First-principles data

Task: estimate the DFT-r2SCAN result for RbNa₄Cu₃F₁₂ (rubidium sodium copper fluoride) (Im3̄).
Answer: V/N 13.1 Å³ per atom

Q: What does DFT-HSE06 give for Cd1 Mg1 S1 Se1 (Cm)?
A: The V/N is 25.8 Å³ per atom.

Task: estimate the SevenNet-0 (machine-learned potential) result for ReFe₂In intermetallic (Fm3̄m).
Answer: V/N 13.9 Å³ per atom

Task: estimate the DFT-r2SCAN result for hafnium digermanide (Cmcm).
Answer: V/N 17.8 Å³ per atom
As measured, it has a volume of 18.03 Å³/atom (diffraction).

Q: What does DFT-r2SCAN give for ReAuGa₂ intermetallic (Pmma) (remark: doubtful: it relaxed to a cell whose proportions differ from the given one's by over 8%)?
A: The V/N is 16.0 Å³ per atom.

Q: What does DFT-HSE06 give for Co₂AlSn₂ intermetallic (P3̄m1) ((101̄0) plane strained biaxially by -1%)?
A: The V/N is 15.4 Å³ per atom.

Q: What does DFT-r2SCAN give for Ca2RuO5 (P212121)?
A: The V/N is 12.5 Å³ per atom.

Q: What does DFT-PBEsol give for Ag₂GaAlO₄ (silver gallium aluminum oxide) (P6̄m2)?
A: The V/N is 11.4 Å³ per atom.

Task: estimate the DFT-PBEsol result for Al3 As2 B4 N5 (Imm2).
Answer: V/N 9.8 Å³ per atom

Task: estimate the DFT-HSE06 result for Na2 S3 Sc1 Se1 Y1 (Pm).
Answer: V/N 22.2 Å³ per atom

Q: What does DFT-PBEsol give for MgCdHg₂Se₄ (magnesium cadmium mercury selenide) (P3m1) ((0001) plane strained biaxially by -2%)?
A: The V/N is 27.5 Å³ per atom.

Q: What does DFT-HSE06 give for Li2ScO6Cl (R-3)?
A: The V/N is 9.0 Å³ per atom.

Q: What does r2SCAN+U give for DyNiPtO4 (P-1)?
A: The V/N is 11.3 Å³ per atom.

Task: estimate the DFT-r2SCAN result for InSi₂₃ (indium silicide) (Pm3̄n).
Answer: V/N 22.2 Å³ per atom

Task: estimate the r2SCAN+rVV10 result for Cs₂CeBi₂Se₆ (cesium cerium bismuth selenide) (C2/m).
Answer: V/N 35.8 Å³ per atom

Q: What does DFT-r2SCAN give for SnHfSe₄ (tin hafnium selenide) (P4̄2c)?
A: The V/N is 32.0 Å³ per atom.